DFT results

When MnB4 (C2/m) is measured, the volume is 7.33 Å³/atom (diffraction).
Task: estimate the BEEF-vdW result for manganese tetraboride [P2<sub>1</sub>/c, monoclinic].
Answer: volume per atom 7.2 Å^3/atom

Task: estimate the r2SCAN meta-GGA result for AuPt<sub>2</sub>Te<sub>3</sub> [P-3m1, trigonal].
Answer: nearest-neighbour Pt–Te distance 2.61 Å and nearest-neighbour Pt–Au distance 2.85 Å

Q: What does r2SCAN meta-GGA give for Sn<sub>26</sub>Ni<sub>27</sub>Zr<sub>26</sub>Sb [F-43m, cubic]?
A: The site magnetic moment (max.) is 0.27 μB, the saturation magnetization is 0.00 T and the ferromagnetic stabilization energy relative to the lowest competing magnetic order is -8 meV per magnetic atom.

Task: estimate the r2SCAN+rVV10 with HSE06 band edges result for N on the Te site (N<sub>Te</sub>) in ScTbRb<sub>2</sub>Te<sub>4</sub> [P2/m, monoclinic] (Wyckoff 2m, x = 0.24, y = 0, z = 0.7, optimal growth conditions for forming this defect).
Answer: formation energy E<sub>f</sub> of the defect with charge +1 for a Fermi level at the top of the valence band 3.34 eV, formation energy E<sub>f</sub> of the defect with charge 0 for a Fermi level at the top of the valence band 2.72 eV and formation energy E<sub>f</sub> of the defect with charge -1 for a Fermi level at the top of the valence band 2.76 eV

Task: estimate the HSE06 hybrid DFT result for a 2D sheet of ScGeBiTe<sub>4</sub> (biaxial strain ε<sub>∥</sub> = +0.5%) (remark: doubtful).
Answer: ionization potential 6.21 eV

Q: What does r2SCAN meta-GGA give for amorphous Si88B12 oxynitride with 51% N (remark: a learned potential made the glass)?
A: The dielectric constant κ (static) is 5.923.

Q: What does r2SCAN meta-GGA give for Ga<sub>3</sub>InN<sub>4</sub> [P-4m2, tetragonal]?
A: The volume per atom is 12.3 Å^3/atom.

Q: What does GGA-PBEsol give for LuSc<sub>2</sub>LaO<sub>6</sub> [P3m1, trigonal]?
A: The conduction-band effective mass is 1.13 m_0.

Task: estimate the HSE06 hybrid DFT result for F on the O site paired with the Hf vacancy (F<sub>O</sub>–V<sub>Hf</sub>) in hafnon (hafnium orthosilicate) (remark: the host may rearrange around F_O–v_Hf(+1)).
Answer: pair binding energy (> 0 is attractive) for (F<sub>O</sub>–V<sub>Hf</sub>)[+] from F<sub>O</sub>[+] + V<sub>Hf</sub>[0] 1.36 eV

Task: estimate the r2SCAN + spin-orbit coupling result for hole carriers in Ga<sub>2</sub>CaAs<sub>2</sub> [R-3m, rhombohedral] (remark: The undoped crystal's own electrons and holes change the coefficient by 10 μV/K or more up to 10¹⁹ per cm³ at 600 K and up to 10¹⁹ at 900 K, and the second set's often at heavier doping and lower temperature too. Those values hang on the gap, and on giving electrons and holes the same relaxation time. r2SCAN usually makes a gap too narrow. HSE06 gives these bands a gap of 0.38 eV).
Answer: thermopower at 900 K for a doping level of 1e+19 cm⁻³ 98 uV/K and thermopower at 900 K for a doping level of 1e+20 cm⁻³ 96 uV/K

Task: estimate the r2SCAN+U, by a search for non-collinear orders result for Li4Mn8Fe3AlO16 [Pmmm].
Answer: total magnetization from a noncollinear calculation 2.98 μB per formula unit

Task: estimate the r2SCAN meta-GGA result for La9YIn2 [P4/mmm].
Answer: net spin moment 0.00 μ_B/atom

Q: What does r2SCAN+rVV10 give for silicon ditelluride [P2<sub>1</sub>/c, monoclinic]?
A: The monolayer electron affinity is 3.68 eV, the single-layer thickness (outermost atoms, center to center) is 3.78 Å, the stacking period per layer in the parent crystal is 6.63 Å and the shortest interlayer contact is 3.86 Å.

Task: estimate the r2SCAN meta-GGA result for ScHf2Ru3 [P4/mmm].
Answer: B<sub>0</sub> 190 GPa

Q: What does GGA-PBEsol give for MgBa<sub>2</sub>S<sub>2</sub>Br<sub>2</sub> [I4/mmm, tetragonal] (+2% (100) biaxial strain, out-of-plane dimension fixed) (remark: without LO-TO splitting)?
A: The maximum zone-center phonon frequency (no LO-TO splitting) is 380 cm^-1.

Q: What does HSE06 hybrid DFT give for Ni3Mn3Te2O16 [Cm]?
A: The theoretical band gap is 1.38 eV.

Q: What does r2SCAN+rVV10 give for hexagonal C (0001) covered by trigonal Sc<sub>2</sub>C (0001)?
A: The interfacial work of separation is 1.65 J/m2, the minimum interfacial distance is 2.34 Å and the work function difference (Sc<sub>2</sub>C minus C) is -0.132 eV.

Task: estimate the r2SCAN + spin-orbit coupling result for hole carriers in 2H-copper indium oxide [P6<sub>3</sub>/mmc, hexagonal] (remark: The undoped crystal's own electrons and holes change the coefficient by 10 μV/K or more up to 10¹⁹ per cm³ at 600 K and up to 10²⁰ at 900 K, and the second set's often at heavier doping and lower temperature too. Those values, of which some even have their sign reversed, hang on the gap, and on giving electrons and holes the same relaxation time. r2SCAN usually makes a gap too narrow. HSE06 gives these bands a gap of 1.68 eV).
Answer: peak τ-scaled power factor σS²/τ at 300 K 46 ×10¹⁰ W/(m K² s), peak τ-scaled power factor σS²/τ at 600 K 70 ×10¹⁰ W/(m K² s) and peak τ-scaled power factor σS²/τ at 900 K 79 ×10¹⁰ W/(m K² s)

Task: estimate the the learned potential PET-MAD, at its own relaxed structure and not DFT's result for In<sub>2</sub>ScN<sub>3</sub> [P2<sub>1</sub>, monoclinic].
Answer: V<sub>0</sub> (MLIP-relaxed structure) 14.31 Å^3/atom, E<sub>f</sub> (MLIP energies, MLIP-relaxed geometries) -0.635 eV atom⁻¹ and formation energy with respect to competing phases, with relaxations and energies from the same ML interatomic potential 165 meV/atom

Task: estimate the r2SCAN meta-GGA result for InTi<sub>4</sub>C<sub>3</sub> [P6<sub>3</sub>/mmc, hexagonal].
Answer: average net Bader charge per Ti atom 1.64 e, average net Bader charge per In atom -0.80 e and average net Bader charge per C atom -1.92 e

Q: What does r2SCAN meta-GGA give for Ga<sub>2</sub>La<sub>4</sub>O<sub>9</sub> [P2<sub>1</sub>/c, monoclinic]?
A: The B/G is 2.36, the speed of longitudinal sound waves is 5.65 km s⁻¹, the sound velocity v<sub>T</sub> (shear mode) is 2.94 km s⁻¹, the mean acoustic wave velocity is 3.29 km s⁻¹, the Debye characteristic temperature is 386 K and the minimum lattice thermal conductivity is 1.0 W/mK.

Measurements on unstrained V2O3 (R-3c) find a volume of 9.91 Å³/atom (diffraction).
Q: What does GGA-PBEsol give for corundum-type V2O3 [R-3c] (-1.2% biaxial strain in the (10-10) plane) (remark: doubtful)?
A: The volume per atom is 9.3 Å^3/atom.

Q: What does r2SCAN meta-GGA give for Ru<sub>2</sub>Ba<sub>5</sub>O<sub>9</sub>Cl<sub>2</sub> [P6<sub>3</sub>/mmc, hexagonal] (for T = 300 K)?
A: The percentage ratio of third-order to harmonic forces under classical thermal sampling is 17, the % of heat-carrying phonon scattering from 4ph processes is 18 and the Wigner coherence term as a percentage of total κ<sub>L</sub> is 18.

Task: estimate the r2SCAN+D3(BJ) result for C6H10S2 [P21/c] (-1.5% biaxial strain in the (001) plane).
Answer: m<sub>h</sub>* (harmonic average over directions) 1.290 m_0